Computed values

| crystal | space group | case | theory | remark | result | experimental value |
|---|---|---|---|---|---|---|
| Mo2Ga2C | P63/mmc | - | DFT-r2SCAN | - | reflectivity at 450 nm 52 %; reflectivity at 550 nm 53 %; reflectivity at 633 nm 54 %; reflectivity at 650 nm 54 % | - |
| InGaAlSb3 | Imm2 | - | HSE06 + spin-orbit coupling | - | a-axis electrical conductivity per relaxation time σ/τ of the undoped material at 600 K 0.0021 ×10¹⁸ per Ω m s; a-axis electrical conductivity per relaxation time σ/τ of the undoped material at 900 K 0.051 ×10¹⁸ per Ω m s; undoped electrical conductivity over relaxation time along the b axis at 600 K 0.0019 ×10¹⁸ per Ω m s; undoped electrical conductivity over relaxation time along the b axis at 900 K 0.044 ×10¹⁸ per Ω m s; c-axis electrical conductivity per relaxation time σ/τ of the undoped material at 600 K 0.0016 ×10¹⁸ per Ω m s; c-axis electrical conductivity per relaxation time σ/τ of the undoped material at 900 K 0.036 ×10¹⁸ per Ω m s | - |
| amorphous Sb26Te74 | - | - | r2SCAN+rVV10 | a learned potential made the glass; this method failed its lab check; its conductivities tend to be low | vibrational thermal conductivity at 100 K in the Allen–Feldman model 0.155 W m-1 K-1; vibrational thermal conductivity at 150 K in the Allen–Feldman model 0.161 W m-1 K-1; vibrational thermal conductivity at 200 K in the Allen–Feldman model 0.163 W m-1 K-1; vibrational thermal conductivity at 250 K in the Allen–Feldman model 0.164 W m-1 K-1; vibrational thermal conductivity at 400 K in the Allen–Feldman model 0.165 W m-1 K-1; vibrational thermal conductivity at 500 K in the Allen–Feldman model 0.166 W m-1 K-1 | - |
| ZnO | - | Sn–Sn defect pair (Sn_Zn–Sn_Zn) | DFT-r2SCAN | Sn_Zn–Sn_Zn(+4) may not be converged | transition level (4+/2+) above Ev 0.56 eV | - |
| GeSiO4 | I-4 | - | DFT-r2SCAN | - | frequency of the most intense IR-active phonon 996 1/cm; integrated IR intensity (strongest peak) 1982 km/mol; combined IR intensity of all vibrational modes 4174 km/mol; max. polar LO freq. 1116 1/cm | - |
| D019 Ti3Ga | P63/mmc | - | DFT-r2SCAN | - | volume 16.2 Å³/atom | volume = 16.54 Å³/atom (diffraction) |
| LiTlO2 | I41/amd | - | GW (G0W0 from r2SCAN) | - | calculated minimum direct energy gap 2.41 eV; Z factor at the valence band edge 0.73; quasiparticle weight at the conduction band minimum 0.77; calculated band gap with SOC 1.27 eV; calculated SOC-corrected minimum direct gap 2.41 eV | - |
| Fe2CoNiGe8 | Immm | - | PBEsol+DMFT | - | largest persistent d-electron local moment in the paramagnet 0.511 μ_B; largest instantaneous d-electron local moment 1.706 μ_B; quasiparticle mass enhancement 1/Z 1.665 | - |
| Nb4MoSb4 | I4/m | - | DFT-r2SCAN | - | main component Vzz of the EFG tensor at Nb -3.31 ×10²¹ V/m²; η of the EFG at Nb 0.69; magnitude of CQ(Nb) 25.6 MHz; highest Nb NQR frequency 4.10 MHz; main component Vzz of the EFG tensor at Mo -5.07 ×10²¹ V/m²; η of the EFG at Mo 0.00 | - |
| BaSn2Te3 | C2/c | - | DFT-HSE06 | - | ΔEf -0.81 eV/atom | - |
| LaErSc2O6 | Pmc21 | (2 1 0) surface plane | DFT-r2SCAN | - | γ_surf 1.51 J/m² | - |
| ScZrRu | C2/m | - | DFT-r2SCAN | - | Drude plasma energy ħΩ_p 3.61 eV; Fermi velocity vF (rms) 3.13 ×10⁵ m/s; ρ0 × λ 13.0 ×10⁻¹⁶ Ω m²; lowest free-carrier plasma energy 3.28 eV; plasma frequency along the direction where it is highest 3.94 eV; ρ × λ (best axis) 10.5 ×10⁻¹⁶ Ω m² | - |
| BiSb3Se2Te4 | R3m | - | HSE06+D3(BJ) | doubtful: it includes the strain energy of another functional's geometry | ΔEf -0.21 eV/atom | - |
| Pt3Pd2 | P-3m1 | on the lattice of Pt3Au2 | DFT-PBEsol | - | lowest ω_opt(Γ) (< 0 if imaginary) 19.53 1/cm | - |
| LuOH | R-3m | - | r2SCAN+D3(BJ) | - | lowest ω_opt(Γ) (< 0 if imaginary) 96.59 1/cm; relative permittivity εr (electronic contribution, averaged over directions) 4.589; long-wavelength index of refraction (isotropic average) 2.142; refractive index difference ne − no -0.070 | - |
| C10H6Br2Cl2CuI2N2 | C2/c | - | r2SCAN+rVV10 | - | H 1s electron count per atom (filled states) 0.7; mean energy of the filled hydrogen 1s states measured from the valence band edge -6.16 eV; I 5p electron count per atom (filled states) 4.9; mean energy of the filled iodine 5p states measured from the valence band edge -1.46 eV; Br 4p electron count per atom (filled states) 4.9; mean energy of the filled bromine 4p states measured from the valence band edge -2.55 eV | - |
| Cs2FeO4 | Pnma | - | r2SCAN+U | the magnetic order is undecided | net magnetic moment μ 0.29 μB/atom | - |
| Ni2NbAl | Fm-3m | Ni 2p XPS peak, reference: NiAl, in space group 221 | DFT-r2SCAN | - | Fermi-level-referenced binding energy (BE) 852.62 eV; core-level binding energy shift -0.18 eV; initial-state contribution to the binding energy shift 0.02 eV; screening contribution to the core-level shift -0.20 eV | - |
| Ti3Fe4Al | P4/mmm | - | DFT-r2SCAN | - | stiffness coefficient c11 405 GPa; stiffness coefficient c12 105 GPa; stiffness coefficient c13 104 GPa; stiffness coefficient c33 401 GPa; stiffness coefficient c44 89.1 GPa; stiffness coefficient c66 106 GPa | - |
| SrAg4In8 | I4/mmm | - | DFT-r2SCAN | - | stiffness coefficient c11 82.8 GPa; stiffness coefficient c12 51.5 GPa; stiffness coefficient c13 41.8 GPa; stiffness coefficient c33 83.2 GPa; stiffness coefficient c44 17.4 GPa; stiffness coefficient c66 17.8 GPa | - |
| PuCl3 | P63/m | - | r2SCAN+U | - | volume 25.6 Å³/atom | volume = 24.99 Å³/atom (diffraction) |
| Cu3Mg(OH)6Cl2 | P-3m1 | - | r2SCAN+U+rVV10 | - | main component Vzz of the EFG tensor at H 3.89 ×10²¹ V/m²; η of the EFG at H 0.01; magnitude of CQ(H) 0.269 MHz; highest H NQR frequency 0.202 MHz; main component Vzz of the EFG tensor at Cl 3.92 ×10²¹ V/m²; η of the EFG at Cl 0.00 | - |
| Sc4PdPt2 | R-3m | - | DFT-r2SCAN | - | Im ε_inter at ħω = 3 eV 6.6; Im ε_inter at ħω = 5 eV 11 | - |
| Sr3AlTi2O9 | P-3m1 | - | DFT-r2SCAN | - | DOS at the Fermi level 0.28 per eV per atom | - |
| alpha-K2ZnBr4 | - | n-type conduction | r2SCAN + spin-orbit coupling | - | maximum S²σ/τ at 300 K 2.6 ×10¹⁰ W/(m K² s); maximum S²σ/τ at 600 K 7.0 ×10¹⁰ W/(m K² s); maximum S²σ/τ at 900 K 12 ×10¹⁰ W/(m K² s) | - |
| Al8Si | I4/mmm | - | DFT-r2SCAN | - | phonon energy at which the cumulative resistivity at 77 K reaches 50% of its total 19 meV | - |
| In2ZrS3 | P21/m | - | r2SCAN+rVV10 | - | modulus of elasticity in shear 13.9 GPa; elastic modulus (E) 35.2 GPa; Poisson ratio 0.27; ρ 4.71 g/cm^3; bulk modulus (K) 23.6 GPa; universal anisotropy index A^U 3.4 | - |
| BaLa3S4 | P63/mmc | - | r2SCAN+rVV10 | - | luminous transmittance T_lum for a 10 nm thin film 82 %; spectral width of the hyperbolic regime 0.00 eV; average interband contribution to Im(ε) in the 800–2500 nm range 12 | - |
| amorphous Si62B27Ba11 oxynitride with 19% N | - | - | r2SCAN+rVV10 | a learned potential made the glass | vL 5.48 km s⁻¹; vT 3.10 km s⁻¹ | - |
| zinc-blende ZnS | F-43m | - | DFT-PBE | of the electrons alone, at long wavelengths | refractive index 2.44; optical birefringence 0.000 | refractive index = 2.36 (cubic, polycrystal, at 600 nm, CVD, hot isostatically pressed, multispectral grade); ZnS (wurtzite, P63mc): size of the birefringence = 0.004 (single crystal, at 1400 nm) |
| LiYMo3O8 | P3m1 | - | r2SCAN+U and HSE06 | - | total (electronic + ionic) dielectric constant 19.0 | - |
| CaLi2Zn2 | I4/mmm | on the lattice of CaCu2Zn2 | DFT-PBEsol | - | lowest ω_opt(Γ) (< 0 if imaginary) 70.49 1/cm | - |